HSE06 gives Pb₃Al₄O₉ (space group No. 35) a calculated band gap of 3.56 eV.

r²SCAN0 gives Ruddlesden–Popper Sr₃Ti₂O₇ (geometry optimized with r2SCAN) a calculated band gap of 4.49 eV. As measured, it has a band gap of 3.14 eV (powder, UV-visible diffuse reflectance).

HSE06 gives Li₄CuNBrCl (space group No. 44) ((010) plane strained biaxially by +1%) a calculated band gap of 2.46 eV.

HSE06 gives Ca₂ZnRhO₅ (space group No. 36) a calculated band gap of 1.26 eV.